## tetragonal VNi$_{9}$In$_{2}$ [P4/mmm]
DFT (r2SCAN) results
logarithmic volume derivative of the magnetic moment: 2.22
bulk modulus: 192 GPa

## cubic Co$_{3}$GaC [Pm$\bar{3}$m]
DFT (r2SCAN) results
logarithmic volume derivative of the magnetic moment: 1.35
bulk modulus: 222 GPa

## tetragonal Co$_{4}$AuGa$_{5}$ [P4/mmm]
DFT (r2SCAN) results
logarithmic volume derivative of the magnetic moment: 1.95
bulk modulus: 161 GPa

## Sc5InGa2 [I4/mcm]
DFT (r2SCAN) results
logarithmic volume derivative of the magnetic moment: 1.64
bulk modulus: 71.8 GPa

## BaFeSi [Cmcm]
r²SCAN+rVV10 results
logarithmic volume derivative of the magnetic moment: 0.29
bulk modulus: 18.5 GPa

## tetragonal Cr$_{5}$P$_{4}$ [I4/m]
DFT (r2SCAN) results
logarithmic volume derivative of the magnetic moment: 1.59
bulk modulus: 64.4 GPa

## Nd2Co2Al [Immm]
DFT (r2SCAN) results
remark: 4f moments left out
logarithmic volume derivative of the magnetic moment: 1.54
bulk modulus: 71.7 GPa

## orthorhombic Hf$_{2}$TiPd$_{3}$ [Cmmm]
DFT (r2SCAN) results
logarithmic volume derivative of the magnetic moment: 0.99
bulk modulus: 145 GPa

## tetragonal Sc$_{4}$NiRu$_{3}$ [P4/mmm]
DFT (r2SCAN) results
logarithmic volume derivative of the magnetic moment: 4.53
bulk modulus: 141 GPa

## hexagonal ScMn$_{6}$Si$_{6}$ [P6/mmm]
DFT (r2SCAN) results
logarithmic volume derivative of the magnetic moment: 1.08
bulk modulus: 163 GPa

## ZnNi2WO6 [R3]
r²SCAN+U results
logarithmic volume derivative of the magnetic moment: 0.06
bulk modulus: 120 GPa

## cubic Sr$_{2}$Ca$_{6}$RhAg [Fm$\bar{3}$m]
DFT (r2SCAN) results
logarithmic volume derivative of the magnetic moment: 0.23
bulk modulus: 23.1 GPa

## Ti4NbNi [P4/mmm]
DFT (r2SCAN) results
logarithmic volume derivative of the magnetic moment: 4.23
bulk modulus: 136 GPa

## tetragonal Mn$_{2}$ZnIn [P4/mmm]
DFT (r2SCAN) results
logarithmic volume derivative of the magnetic moment: 0.53
bulk modulus: 79.6 GPa

## monoclinic ZrVS$_{4}$ [C2/m]
r²SCAN+rVV10 results
logarithmic volume derivative of the magnetic moment: 0.01
bulk modulus: 31.3 GPa

## rhombohedral Sc$_{4}$Ni$_{2}$RhIn [R$\bar{3}$m]
DFT (r2SCAN) results
logarithmic volume derivative of the magnetic moment: 3.19
bulk modulus: 106 GPa

## monoclinic chromium tetraphosphide [Cc]
DFT (r2SCAN) results
logarithmic volume derivative of the magnetic moment: 2.86
bulk modulus: 91.4 GPa
experiment: CrP4 (C2/c): bulk modulus 132.3 GPa (powder, X-ray diffraction in a diamond anvil cell)

## tetragonal CoNi$_{4}$ [I4/m]
DFT (r2SCAN) results
logarithmic volume derivative of the magnetic moment: 0.74
bulk modulus: 216 GPa

## BiCrTe2 [R-3m]
r²SCAN+rVV10 results
logarithmic volume derivative of the magnetic moment: 0.61
bulk modulus: 47.0 GPa

## VRuRhGe [I-4m2]
DFT (r2SCAN) results
logarithmic volume derivative of the magnetic moment: 3.74
bulk modulus: 230 GPa

## monoclinic NiInTiSe$_{3}$ [P2$_{1}$/m]
DFT (r2SCAN) results
logarithmic volume derivative of the magnetic moment: 5.86
bulk modulus: 34.1 GPa

## orthorhombic CrCoP [Pnma]
DFT (r2SCAN) results
logarithmic volume derivative of the magnetic moment: 1.72

## quadruple perovskite PrCu3Mn4O12 [Im-3]
r²SCAN+U results
remark: 4f moments left out
logarithmic volume derivative of the magnetic moment: 0.78
bulk modulus: 213 GPa

## tetragonal Co$_{4}$Al [I4/m]
DFT (r2SCAN) results
logarithmic volume derivative of the magnetic moment: 0.54
bulk modulus: 181 GPa